DFT results

| compound | space group | system | experiment | method | result |
|---|---|---|---|---|---|
| zirconium iron germanide Zr₃Fe₂Ge₄ | C2/m | - | - | r²SCAN | elastic constant (C46) 9.8 GPa |
| copper nickel telluride Cu₂NiTe₃ | P2₁/m | - | - | r2SCAN+rVV10 | electrons per atom (filled shells, Te 5p) 4.3; band centre from the Fermi level (filled shells, Te 5p) -3.32 eV |
| ScCo5Ga7 | Imm2 | - | - | r²SCAN | electrons per atom (filled shells, Ga 4p) 2.3; band centre from the Fermi level (filled shells, Ga 4p) -4.20 eV |
| Ag₂CdSiSe₃S | Pc | - | - | r²SCAN | shear modulus 14 GPa; Young's modulus 39 GPa |
| cesium strontium cadmium bromide CsSrCdBr₅ | C2/c | - | - | r2SCAN+rVV10 | volume 40 Å³ per atom |
| YPtPdIn | P-3m1 | neutral Pt vacancy, 32-atom cell | - | MGGAC | density of states within about 0.4 eV of the Fermi level 0.528 states/eV per atom |
| Ba₂OClF | P3m1 | - | - | r2SCAN+rVV10 | hole mass (in the ab plane) 5.0 m_e; hole mass (along c) 33 m_e |
| Rb2NiVS4 | Fddd | - | - | r2SCAN+rVV10 | electrons per atom (filled shells, Rb 4p) 6.0; band centre from the valence band top (filled shells, Rb 4p) -11.15 eV; electrons per atom (filled shells, Ni 3d) 8.6; band centre from the valence band top (filled shells, Ni 3d) -2.14 eV; electrons per atom (filled shells, V 3d) 3.8; band centre from the valence band top (filled shells, V 3d) -3.03 eV |
| intermetallic Y₂Cu₆Al | P3̄m1 | (112̄0) face, 10.7-Å-thick slab | - | BLYP | density of states within about 0.2 eV of the Fermi level 0.599 states/eV per atom |
| Sr₄Ga₆O₁₂S | I4̄3m | - | - | SevenNet-l3i5 (machine-learned potential) | longitudinal speed of sound in a polycrystal 5.338 km/s; transverse speed of sound in a polycrystal 2.435 km/s; elastic Debye temperature 306.0 K |
| KCoP₃O₉ | P6̄c2 | (112̄0) face, terminated by 2 O (out of 5 O), with half a layer of P₂O₄, O, P, 3 O (out of 5 O) and P beneath | - | r2SCAN+U | filled surface states above valence top 0.21 eV; empty surface states below conduction bottom 0.53 eV; tensile surface stress averaged over directions -0.2 N/m |
| Ga₄CO₄ | I4̄ | ε_[110] = +1%, uniaxial | - | GFN1-xTB (tight binding) | energy relative to the unstrained cell 0.473 meV/atom; uniaxial stress, positive in tension 1.072 GPa |
| tetragonal perovskite barium metatitanate | - | Ca dopant on a Ba site, 1 of 8 replaced | - | r²SCAN | substitution energy 0.3 eV |
| gallium aluminum telluride GaAlTe₂ | P6̄m2 | - | - | SCAN+rVV10 | volume 31 Å³ per atom |
| niobium gold carbide Nb₂AuC | R3̄m | - | - | r²SCAN | states at the Fermi level 0.51 per eV per atom |
| B20 nickel monosilicide | - | ε_[001] = +1.2%, uniaxial | unstrained NiSi (Pnma): volume 12.09 Å³/atom (diffraction) | PBEsol | volume 11 Å³ per atom |
| iron(III) arsenate | P1̄ | temp. 600 K | - | r2SCAN+U | median speed (heat carriers along the best direction) 2.2 km/s; median lifetime (heat carriers along the best direction) 6.2 ps |
| yttrium cobalt telluride Y₆CoTe₅ | C2/m | - | - | HSE06 | calculated band gap 0.1 eV |
| LiMgGeSi₂N₅ | P2₁ | - | - | r²SCAN | formation energy -1.0 eV per atom |
| thallium chromium plutonium selenide Tl₃CrPu₂Se₆ | C2/m | - | - | r2SCAN+rVV10 | energy above hull 44 meV/atom; cohesive energy 3.99 eV/atom; density 8.16 g/cm³; formation energy with spin-orbit coupling -1.078 eV/atom |
| sodium barium neptunium oxide NaBa₂NpO₆ | C2/m | - | - | r²SCAN | nearest neighbours (Np–O) 2.01 Å; nearest neighbours (Na–O) 2.35 Å; nearest neighbours (Ba–O) 2.68 Å |
| sodium calcium fluoride Na₂CaF₄ | I4₁/amd | - | - | r²SCAN | electron effective mass 0.58 electron masses |
| RbZrS₂F | P2₁/m | - | - | r2SCAN+rVV10 shifted to the HSE06 gap | calculated onset above band gap 0.25 eV; onset of direct absorption at 10 per μm 2.96 eV; direct absorption at 589 nm 0.00 per μm; efficiency of an ideal solar cell 0.5 μm thick by direct absorption 6.2 % |
| OsP₂(101)/BaZnOS(010) interface | - | - | - | r2SCAN+rVV10 with HSE06 band edges | valence offset (film less substrate) 1.59 eV; conduction offset (film less substrate) -0.41 eV |
| Ta₂GaC MAX phase | P6₃/mmc | under 4 GPa | - | SG4 | volume 14 Å³ per atom |
| barium yttrium molybdenum oxide Ba₂YMoO₆ | I4/mmm | - | - | r2SCAN+U | electrons per atom (filled shells, Ba 5p) 5.9; band centre from the valence band top (filled shells, Ba 5p) -12.49 eV; electrons per atom (filled shells, Y 4d) 1.3; band centre from the valence band top (filled shells, Y 4d) -3.96 eV; electrons per atom (filled shells, Mo 4d) 3.4; band centre from the valence band top (filled shells, Mo 4d) -4.95 eV |
| intermetallic ErNi₄Au | F4̄3m | - | - | r²SCAN | mean spins with what they induce (Ni) 0.33 μB |
| lanthanum tin bromide LaSnBr₅ | P2₁/m | - | - | r2SCAN+rVV10 | mean Bader basin volume (La) 21.4 Å³; mean Bader basin volume (Sn) 24.0 Å³; mean Bader basin volume (Br) 36.6 Å³ |
| scandium molybdenum hafnium nitride Sc₃MoHf₃N₈ | R3̄m | - | - | MACE-MPA-0 (machine-learned potential) | shear modulus (Hill average) 138.5 GPa; Young's modulus (Hill average) 340.6 GPa; elastic constant C11 411.8 GPa; elastic constant C12 122.2 GPa; elastic constant C13 114.3 GPa; elastic constant C33 369.9 GPa |
| MnAsS | Pmn2₁ | - | - | r²SCAN | plasma frequency 2.50 eV; rms Fermi velocity 3.78 ×10⁵ m/s; resistivity times mean free path 32.6 ×10⁻¹⁶ Ω m²; lowest plasma frequency 1.97 eV; highest plasma frequency 2.85 eV; resistivity times mean free path along best axis 25.4 ×10⁻¹⁶ Ω m² |
| KNp(AsO₄)₂ | C2/m | - | - | r2SCAN+U | energy above hull 17 meV/atom; density 4.46 g/cm³ |
| titanium vanadium oxide Ti₃VO₈ | C222 | - | - | r2SCAN+U shifted to the HSE06 gap | refractive index at long wavelengths 2.25; electronic permittivity 5.05; refractive index at 589 nm 2.34; birefringence at long wavelengths 0.180; birefringence at 589 nm 0.206; Abbe number 17 |